Computed values

Task: estimate the r2SCAN+rVV10 result for the (101) surface plane of AgCd2GaSe4 (silver cadmium gallium selenide) in I-42m (terminated by half a plane of Ag over Se, from the bulk band edges).
Answer: surface ionization energy 5.7 eV

Task: estimate the r2SCAN+rVV10 result for Ga2Nb3S6 (gallium niobium sulfide) in R32.
Answer: elastic constant (C11) 160 GPa, elastic constant (C12) 41.1 GPa, elastic constant (C13) 6.8 GPa, elastic constant (C33) 30.4 GPa, elastic constant (C44) 12.8 GPa and elastic constant (C14) -0.1 GPa

Q: What does r²SCAN give for Ti4Mo2C3Sb3 in C2/c?
A: The plasma frequency is 2.76 eV, the rms Fermi velocity is 3.08 ×10⁵ m/s, the resistivity times mean free path is 21.6 ×10⁻¹⁶ Ω m², the lowest plasma frequency is 2.57 eV, the highest plasma frequency is 3.06 eV and the resistivity times mean free path along best axis is 18.6 ×10⁻¹⁶ Ω m².

Q: What does r²SCAN give for Sr2Zn3InGe4 (strontium zinc indium germanide) in P-4m2?
A: The electrons per atom (filled shells, Ge 4s) is 1.6, the band centre from the Fermi level (filled shells, Ge 4s) is -8.60 eV, the electrons per atom (filled shells, Ge 4p) is 3.6 and the band centre from the Fermi level (filled shells, Ge 4p) is -2.97 eV.

Task: estimate the HSE06 with spin–orbit coupling result for holes in Zn2Ge2As3P in C2.
Answer: Seebeck coefficient at 600 K (doping 1e+18 per cm³) 550 μV/K, Seebeck coefficient at 600 K (doping 1e+19 per cm³) 356 μV/K, Seebeck coefficient at 600 K (doping 1e+20 per cm³) 185 μV/K and Seebeck coefficient at 600 K (doping 1e+21 per cm³) 74 μV/K

Q: What does r2SCAN with HSE06 band edges give for antisite Ge on the Cu sublattice in CuGeAsS in R3m (under the most favorable growth conditions for the defect) (remark: further charges may be stable)?
A: The formation energy with Fermi level in mid gap is 1.77 eV.

Q: What does r2SCAN+rVV10 give for Ba3SiS5 in I4/mcm (for T = 300 K)?
A: The frequency below which heat is carried (50%) is 39 cm-1 and the frequency below which heat is carried (90%) is 154 cm-1.

Q: What does PBE give for K4Nb2S11 (potassium niobium sulfide) in Pca2_1?
A: The lattice constant a is 13.530 Å, the lattice constant b is 7.570 Å and the lattice constant c is 18.417 Å.
In the lab, K4Nb2S11 (Pca21) shows a = 13.107, b = 7.471, c = 17.966 Å (293 K, diffraction, on the paper's own axes).

Task: estimate the LDA result for intermetallic Hf2ZrAl in P4/mmm.
Answer: density of states within about 0.4 eV of the Fermi level 0.817 states/eV per atom

Task: estimate the r2SCAN+rVV10 result for NiAl(110) on KBr(001) (rock salt structure) (remark: this method failed a lab check: a work of adhesion's change between two substrates).
Answer: work of separation 0.28 J/m², work of adhesion (at most twice the metal's surface energy) 0.28 J/m² and contact angle 149 degrees

Task: estimate the GFN1-xTB (tight binding) result for Ga3InP3Sb in R3m (under biaxial strain of -0.5% in the (0001) plane) (remark: without LO-TO splitting).
Answer: highest zone-center phonon 357 cm-1

Task: estimate the r²SCAN result for lanthanum phosphate in I4_1/a (lattice fixed to that of LaAsO4).
Answer: lowest optical phonon at the zone centre (negative if imaginary) 88.98 cm⁻¹, mean electronic relative permittivity 3.489, long-wavelength refractive index (mean over directions) 1.868 and birefringence (extraordinary less ordinary index) 0.002
Experiment gives unstrained LaPO4 (monazite, P21/c) a refractive index of 1.787 (at 589 nm, middle principal value).